DFT results

orthorhombic ZrCo₂Ni (space group Cmcm) by DFT (r2SCAN) -> mean atoms-in-molecules (AIM) basin volume for Zr 12.6 Å³, mean atoms-in-molecules (AIM) basin volume for Co 13.3 Å³, mean atoms-in-molecules (AIM) basin volume for Ni 14.0 Å³
tetragonal Ge₄SSeTe₂ (space group P-4m2) by DFT (LDA) -> electronic DOS in a window of about ±0.2 eV centered on the Fermi energy 0.330 states/eV per atom
hexagonal Zr₆NiGe₂ (space group P-62m) by DFT (PBEsol) -> electronic DOS in a window of about ±0.2 eV centered on the Fermi energy 1.067 states/eV per atom
rhombohedral SrNiF₆ (11-20) (space group R-3m), 3.6 Å slab by DFT (PBEsol) -> surface ionization energy 8.4 eV
monoclinic Ti₃Zn₄Ga₂ (space group C2/m) by DFT (r2SCAN) -> L* (CIELAB colour) 72, CIELAB a* 4, CIE b* 4, CIELAB chroma C* 6
orthorhombic ZnPd₂PtO₆ (space group Cmmm), hole carriers by HSE06 + SOC -> Seebeck coefficient α for a doping density of 1e+18/cm³ at 900 K 66 uV/K, Seebeck coefficient α for a doping density of 1e+19/cm³ at 900 K 83 uV/K, Seebeck coefficient α for a doping density of 1e+20/cm³ at 900 K 187 uV/K, Seebeck coefficient α for a doping density of 1e+21/cm³ at 900 K 114 uV/K
trigonal barium zinc oxide (space group P3₁21) by AMSET without the carriers' screening of phonons (r2SCAN's bands fitted to HSE06's, with spin-orbit coupling) -> polar optical phonon (POP) fraction of intrinsic hole scattering at 600 K 96 %, best-to-worst-axis S²σ ratio at 600 K from AMSET, at the hole concentration that maximises the best-axis S²σ 1.0, AMSET best-axis power factor S²σ at optimal hole doping at 600 K 2.3 μW/(cm K²), AMSET electrical conductivity at 600 K for a hole concentration of 10¹⁹ cm⁻³ 1 S/cm, hole drift mobility μ computed using AMSET at a carrier density of 10¹⁹ cm⁻³ and 600 K 0.0 cm2/V·s
langasite-type Pb₃Mn₃(TeO₆)(PO₄)₂ by r2SCAN+U -> mh (∥ ab) 3.9 m₀, mh* along c 5.7 m₀
cubic Mn₆ZnGaN₂ (space group Fm-3m) by DFT (r2SCAN) (remark: the magnetic order is undecided) -> maximum atomic magnetic moment μ_max 2.93 μB, saturation magnetic polarisation Js 0.00 T, Fermi-level spin polarization magnitude 0.00 %, min(E_non-FM) − EFM -47 meV per magnetic atom
monoclinic BaCo(PO₄)₂ (space group C2/m) by hybrid DFT (HSE06) -> max. abs. magnetic moment per Co atom (within atomic spheres) 0.86 μB
trigonal BaSr₂MgSi₂O₈ (space group P-3m1) by r2SCAN + SOC -> valence-band spin-splitting energy 0.00 meV, valence-band spin-splitting coefficient α 0.00 eV Å, spin splitting ΔCB 0.00 meV, spin-splitting parameter α of the conduction band 0.00 eV Å
Ga2S3 (space group Cmc21) by r2SCAN+rVV10 -> atomic volume 20 Å³/atom [lab value: Ga2S3 (Cc): volume = 21.34 Å³/atom (294 K, diffraction)]
trigonal Ni₁₅Ti₄O₂₄ (space group P-3m1) by Boltzmann equation in r2SCAN+U (remark: without scattering by spins) -> r2SCAN+U Boltzmann-transport phonon thermal conductivity anisotropy factor (highest/lowest direction) at T = 300 K 1.07, lattice thermal conductivity along the least conductive direction at 300 K (BTE, r2SCAN+U) 14.75 W/m-K, directionally averaged κL at 300 K (BTE, r2SCAN+U) 15.45 W/m-K, orientationally averaged lattice contribution to the thermal conductivity for a crystallite size of 20 nm at 300 K (DFT+U, r2SCAN functional) 4.09 W/m-K
tetragonal Pa₂HfSiN₂ (space group I-4m2) by DFT (r2SCAN) -> formation energy per atom -1.4 eV atom⁻¹
LaCoGe3 (space group I4mm) by DFT (r2SCAN) -> plasma energy 3.46 eV, rms band velocity at the Fermi level 4.91 ×10⁵ m/s, interconnect figure of merit ρλ 21.0 ×10⁻¹⁶ Ω m², lowest plasma frequency ωp 3.37 eV, maximum plasma frequency 3.64 eV, resistivity × MFP along the best axis 17.5 ×10⁻¹⁶ Ω m²
orthorhombic RbCuZrTe₃ (space group Cmcm) by r2SCAN+rVV10 -> density 5.67 g/cm³, energy relative to competing phases -33 meV atom⁻¹, E_coh per atom 4.01 eV atom⁻¹
monoclinic AgAl(SeO₄)₂ (space group C2/m) by DFT (r2SCAN) -> single-crystal elastic constant C11 99.4 GPa, single-crystal elastic constant C12 54.0 GPa, single-crystal elastic constant C13 27.6 GPa, single-crystal elastic constant C22 206 GPa, single-crystal elastic constant C23 39.9 GPa, single-crystal elastic constant C33 66.2 GPa
CdI2-type magnesium diiodide (space group P-3m1) by r2SCAN+rVV10 -> constant-volume specific heat capacity at 298 K 0.260 kJ/(kg K)
tetragonal AgInGeS₄ (space group I-4) by r2SCAN+rVV10 (remark: without LO-TO splitting) -> highest phonon wavenumber at q = 0 (without LO–TO splitting) 393 cm⁻¹
orthorhombic Ti₁₂AlSn₃ (space group Pmmm) by DFT (r2SCAN) -> computed band gap including spin-orbit coupling 0.00 eV
hexagonal barium manganese trioxide (space group P6₃cm) by r2SCAN+U -> formation energy per atom -2.5 eV atom⁻¹
trigonal CaMg₂As₂ (space group P-3m1), hole carriers by r2SCAN + SOC -> Seebeck coefficient α for a doping density of 1e+18/cm³ at 600 K 536 uV/K, Seebeck coefficient α for a doping density of 1e+19/cm³ at 600 K 342 uV/K, Seebeck coefficient α for a doping density of 1e+20/cm³ at 600 K 177 uV/K, Seebeck coefficient α for a doping density of 1e+21/cm³ at 600 K 80 uV/K
tetragonal ordered Mg₀.₅Cd₀.₅S (space group P-4m2) by DFT (PBEsol) -> mh* (harmonic average over directions) 0.522 m₀, Voigt–Reuss–Hill shear modulus 17.64 GPa, Hill Young's modulus EH 48.19 GPa, C11 90.07 GPa, C12 37.62 GPa
triclinic V₇Te₁₀ (space group P-1) by r2SCAN+rVV10 -> maximum atomic magnetic moment μ_max 2.17 μB, saturation magnetic polarisation Js 0.42 T, Fermi-level spin polarization magnitude 92 %, min(E_non-FM) − EFM 13 meV per magnetic atom
CrB on an InAs(110) substrate by DFT (r2SCAN) -> interfacial energy per unit area (γ_int) 2.08 J/m2
triclinic Ca₅Sn₃S₁₁ (space group P-1) by r2SCAN+rVV10 shifted to the HSE06 gap -> photon energy hν at the 1 per micron onset of direct absorption 3.14 eV, computed absorption onset energy minus bandgap 0.09 eV, photon energy hν at the 10 per micron onset of direct absorption 3.49 eV, α_dir(589 nm) 0.00 per μm, maximum theoretical PV efficiency for a 0.5-micrometer-thick absorber (direct absorption only) 3.3 %
trigonal Sb₄As₂Te₃ (space group P-3m1) by r2SCAN+D4 -> density 6.50 g/cm³, energy relative to competing phases 43 meV atom⁻¹, total density of states (TDOS) at EF 0.02 per eV per atom
monoclinic LaCuTe₂ (space group P2₁/c), neutral V_Cu center, under copper-rich conditions by r2SCAN+rVV10 -> formation energy E_f 0.1 eV
monoclinic Cs₂NaTaTe₂Se₂ (space group C2) by PBEsol+SOC -> computed band gap 1.5 eV
rhombohedral Sc₄Rh₂PtAu (space group R-3m) by DFT (r2SCAN) -> principal component of the electric field gradient at the rhodium site -0.43 ×10²¹ V/m², Rh quadrupolar asymmetry parameter ηQ 0.00
orthorhombic TlTaS₃ (space group Pnma) by hybrid DFT (HSE06) -> computed minimum direct band gap 1.12 eV, computed band gap including spin-orbit coupling 1.10 eV, computed min. direct gap (incl. SOC) 1.12 eV [lab value: optical gap = 0.78 eV (at an unstated temperature), band gap = 0.78 eV (chain structure of edge-sharing double octahedra, powder, optical measurement)]
perovskite-type RbNbO3 (space group Amm2) by DFT (r2SCAN) -> single-crystal elastic constant C44 2.9 GPa, single-crystal elastic constant C55 86.3 GPa, single-crystal elastic constant C66 97.0 GPa